PET-OMat-S (machine-learned potential) gives Fe3Co2Zn3 (space group R3m) (at 3 GPa) a cell volume per atom of 12 Å³ per atom.
r2SCAN gives Pd4YP2 (space group P4_2/mnm) a cell volume per atom of 16 Å³ per atom.
r2SCAN predicts that AuCu (space group P-3m1) has a cell volume per atom of 15 Å³ per atom. Experiment gives AuCu (P4/mmm) a volume of 14.39 Å³/atom (diffraction).
HSE06 gives PbCd3S4 (space group Cm) (+2% biaxial strain in the (100) plane) a cell volume per atom of 27 Å³ per atom.
PBEsol predicts that Mn6CN2 (space group P-31m) (at 15 GPa) has a cell volume per atom of 9 Å³ per atom.
HSE06 gives TaSb4 (space group C2/c) a cell volume per atom of 28 Å³ per atom.
r2SCAN predicts that La6CoPdPt2 (space group R3) has a cell volume per atom of 30 Å³ per atom.
optB86b-vdW gives SnY2Te7 (space group I4/mmm) a cell volume per atom of 31 Å³ per atom.